Simulation summary

* KRbAg2Se2 in P4mm: DD-PBE0 calculated E_gap 1.55 eV
* Fe3Ir2Pd in #123: HSE06 calculated E_gap 0.00 eV
* MoNbS4 in #51: HISS calculated E_gap 0.00 eV
* ZnAl2SiO6 in #63: r2SCAN calculated E_gap 4.64 eV
* Li6AsBi in #187: WC calculated E_gap 0.24 eV
* Ca2NBr in R-3m: HSE06 calculated E_gap 3.55 eV
* Tl2CdBr2Cl2 in Ama2: G0W0 with spin-orbit coupling calculated E_gap 4.48 eV
* YNbO4 in #141: N12-SX calculated E_gap 5.95 eV; vs measured: YNbO4 (C2/c): band gap 4.1 eV (powder, absorption edge and luminescence excitation)
* Cs2NaPuF6 in #225: HSE06 calculated E_gap 4.08 eV
* ZrCr5Ga2 in #115: r2SCAN calculated E_gap 0.00 eV
* LiNbO3-type ZnSnO3 in #161, uniaxial ε_[1-100] = +4.5%, ε⊥ = 0: AK13 calculated E_gap 1.90 eV; vs measured: unstrained ZnSnO3 (R3c): band gap 3.4 eV
* BaCa2SbAs in P4mm: HSE06 calculated E_gap 2.17 eV
* TlSe-type InTe: rSCAN calculated E_gap 0.17 eV; vs measured: band gap 0.22 eV (polycrystal, optical absorption)
* LaY2Si6 in #191: r2SCAN calculated E_gap 0.00 eV
* B4NP2As in #25: TM calculated E_gap 0.27 eV
* Zr3AlC2 MAX phase in #194: TM calculated E_gap 0.00 eV
* Cs2CrF6 in #225: r²SCAN+U calculated E_gap 1.23 eV
* Cd4BeTe5 in I-4: DD-RSH-CAM with spin-orbit coupling calculated E_gap 2.05 eV
* Sn2(PO4)Cl in #63: r²SCAN+rVV10 calculated E_gap 2.80 eV
* K6CdP2Te in #166: HSE06 calculated E_gap 1.67 eV
* Na4BaCl6 in #63: HSE06 calculated E_gap 6.33 eV
* Fr2TlInCl6 in Fm-3m: HSE06 calculated E_gap 3.28 eV
* Mg2Sc2Ni in #139, +2% (001) biaxial strain: rSCAN calculated E_gap 0.00 eV
* KInSb4 in #62: HSE06 calculated E_gap 0.72 eV
* SnBr2 in #62, +3% axial strain in the [001] direction: GW (G0W0 from r²SCAN) calculated E_gap 3.54 eV; vs measured: unstrained SnBr2 (Pnma): band gap 3.5 eV (single crystal, 300 K, optical absorption)
* CaIn2Te4 in #97: PBEsol calculated E_gap 0.57 eV
* orthorhombic SrPbO3, geometry optimized with r2SCAN: G0W0 from HSE06 calculated E_gap 1.78 eV; vs measured: band gap 1.76 eV (optical)
* Cu2NpRuO8 in Cmmm: HSE06 calculated E_gap 0.45 eV
* Ge3C in #115: r2SCAN calculated E_gap 0.00 eV
* AuAlTe2 in #122: HSE06 calculated E_gap 1.14 eV
* CsHgAl2I8 in #147: r²SCAN+rVV10 calculated E_gap 0.29 eV
* SbAsSe3 in #62: HSE06 calculated E_gap 0.92 eV